Computed values

compound; symmetry; system; method; remark; result; experimental value
Mo2CrSi6 (molybdenum chromium silicide); C222, orthorhombic; -; r2SCAN shifted to the HSE06 gap; -; "refractive index n (λ → ∞) 4.86; ε∞ 23.7; n at 589 nm 6.27; long-wavelength Δn 0.259; double refraction for 589 nm light 0.990; optical absorption edge at 1 μm⁻¹ (direct transitions only) 1.22 eV"; -
Ru2PtNiAl4 intermetallic; R-3m, rhombohedral; (11-20) surface, 10.5 Å film; HSE06; -; electron work function 4.91 eV; -
AgAlO2 (silver aluminum oxide); P63/mmc, hexagonal; +2.25% uniaxial strain along [1-100]; PBEsol; without LO-TO splitting; maximum zone-center phonon frequency (no LO-TO splitting) 773 1/cm; unstrained AgAlO2 (3-layer polytype, R-3m): highest zone-centre phonon 711 cm⁻¹ (powder, Raman)
Rh2ZnAl8 intermetallic; C2/m, monoclinic; -; r2SCAN; -; "G-modulus 62.7 GPa; tensile modulus 161 GPa; Poisson's ratio ν 0.28; D_calc 4.82 g/cm^3; bulk modulus 122 GPa; AU 0.21"; -
CaInAlSe4; I-4; +2% biaxial strain in the (100) plane, other dimensions held; LDA; -; electron effective mass m* 0.28 m_e; -
Pna21 CdP2(110) on P63/mmc WSe2(0001); -; -; r2SCAN+rVV10 with HSE06 band edges; -; "valence-band edge of the film above that of the substrate 0.192 eV; conduction-band edge of the film above that of the substrate 0.894 eV"; -
Ti2MnNiPt2Ga2; P-4m2; -; r2SCAN; -; "number of 3d electrons per titanium atom in filled states 2.9; occupied Ti 3d band centre relative to EF -2.51 eV; number of 3d electrons per manganese atom in filled states 5.7; occupied Mn 3d band centre relative to EF -2.86 eV; number of 3d electrons per nickel atom in filled states 8.8; occupied Ni 3d band centre relative to EF -2.29 eV"; -
fcc Au; -; +3% uniaxial strain along [110]; PBEsol; doubtful; strain-induced change in total energy 3.362 meV atom⁻¹; -
Pd2Cu2Sb (palladium copper antimonide); R-3m, rhombohedral; -; r2SCAN; -; "minimum Cu–Cu interatomic distance 2.58 Å; shortest Cu–Sb bond length 2.63 Å; shortest Pd–Sb bond length 2.66 Å"; -
Sr3Ag9Zn2; Immm; -; r2SCAN; -; "real part of the dielectric function at 633 nm -15; imaginary part of the dielectric constant at a wavelength of 633 nm 11"; -
La2FePd3As4 (lanthanum iron palladium arsenide); P-4m2, tetragonal; -; r2SCAN; -; "average Bader volume of La 21.8 Å^3; average Bader volume of Fe 14.2 Å^3; average Bader volume of Pd 18.8 Å^3; average Bader volume of As 20.1 Å^3"; -
Mg2SnF6 (magnesium tin fluoride); P-31m, trigonal; p-type transport; HSE06 + spin-orbit coupling; -; "thermopower at 300 K for a doping level of 1e+18 cm⁻³ 589 μV/K; thermopower at 300 K for a doping level of 1e+19 cm⁻³ 392 μV/K; thermopower at 300 K for a doping level of 1e+20 cm⁻³ 204 μV/K; thermopower at 300 K for a doping level of 1e+21 cm⁻³ 80 μV/K"; -
NaGaGe2O6; C2/c; -; r2SCAN + spin-orbit coupling; -; "valence-band spin splitting Δv 0.00 meV; valence-band linear Rashba/Dresselhaus spin-splitting coefficient 0.00 eV Å; spin-orbit-induced spin splitting in the conduction band 0.00 meV; spin-splitting parameter α of the conduction band 0.00 eV Å"; -
γ-Ca2SiO4; Pnma, orthorhombic; interstitial hydrogen, in the growth that favours it most; r2SCAN with HSE06 band edges; -; "formation energy in the +1 charge state with the Fermi level at the valence band maximum -1.81 eV; formation energy in the -1 charge state with the Fermi level at the valence band maximum 5.65 eV"; -
Sr2MnMoO6 (strontium manganese molybdenum oxide); P1, triclinic; -; r2SCAN+U; -; "formation energy relative to the convex hull 11 meV atom⁻¹; D_calc 5.56 g/cm^3"; Sr2MnMoO6 ((NH4)3FeF6 type, Fm-3m): density 5.516 g/cm³ (X-ray density)
KCuGaF6; P21/c; -; r2SCAN; -; calculated band gap 1.55 eV; -
Ba3Mg2Cu2Sb4 (barium magnesium copper antimonide); P-3m1, trigonal; -; r2SCAN+rVV10 shifted to the HSE06 gap; -; "RI at 589 nm (polarization ⊥ c) 4.41; index of refraction along c at a wavelength of 589 nm 4.23"; -
ordered Ba0.5Sr0.5AgTeF; P4mm, tetragonal; -; r2SCAN; -; "B/G 2.43; longitudinal speed of sound 3.44 km/s; transverse speed of sound 1.77 km/s; mean sound speed 1.98 km/s; ΘD 205 K; κL,min 0.47 W m-1 K-1"; -
HfSnO4; I41md; -; HSE06; -; "ε∞ 4.00; index of refraction 2.00; linear birefringence 0.105; sub-bandgap reflectance 0.111; αel 8.85 Å³ per formula unit"; -
ScGaO3 (scandium gallium oxide); P63cm, hexagonal; -; HSE06, of the electrons alone, at long wavelengths; -; "linear birefringence 0.016; index of refraction 1.969"; -
Ni3Fe intermetallic; I4/mmm, tetragonal; on the lattice of Ni3Sn; LDA; -; calculated band gap 0.00 eV; -
SnAg3Se2S2 (001) surface; C2, monoclinic; outermost layer half a layer of Ag, subsurface Se; r2SCAN+rVV10; -; surface formation energy 0.45 J m⁻²; -
Cu3Ag; P4/nmm; -; r2SCAN; -; "resistivity ρa at T = 300 K 2.4 uOhm cm; ρc(300 K) 2.6 uOhm cm"; -
Sc3Te2S2; C2/m, monoclinic; -; PBEsol; -; average distance from Sc to its 6 nearest neighbors 2.717 Å; -
Ag3F8 (silver fluoride); P21/c, monoclinic; -; r2SCAN; -; specific heat cv at 298 K 0.492 J/g·K; -
CrO; Cccm; -; r2SCAN+U shifted to the HSE06 gap; -; "RI at 589 nm (along a) 2.52; refractive index for 589 nm light polarised parallel to the b-axis 2.64; index of refraction along c at a wavelength of 589 nm 2.35"; -
film of Pt3Sn(111) on corundum-structured Ga2O3(0001); -; -; r2SCAN+rVV10; -; interface distance d_int 2.08 Å; -
MgInBr3; Pnma; -; r2SCAN+rVV10; -; electron effective mass m* 0.53 m_e; -
LaSc2O4 (lanthanum scandium oxide); Cmcm, orthorhombic; -; r2SCAN; -; "Sc quadrupolar coupling constant CQ (absolute value) 13.3 MHz; highest ν_NQR(Sc) 2.77 MHz"; -
EuBe13; Fm-3c; -; r2SCAN; -; magnetic moment per atom 0.50 μB/atom; -
VMg4SbAs6; Cm, monoclinic; -; r2SCAN; -; lowest optical phonon frequency at Γ (imaginary shown as negative) 45.43 1/cm; -
Zn2GeS4; I-42m, tetragonal; -; r2SCAN; -; "elastic stiffness constant C11 69.7 GPa; elastic stiffness constant C12 26.7 GPa; elastic stiffness constant C13 41.7 GPa; elastic stiffness constant C33 73.5 GPa; elastic stiffness constant C44 42.7 GPa; elastic stiffness constant C66 32.5 GPa"; -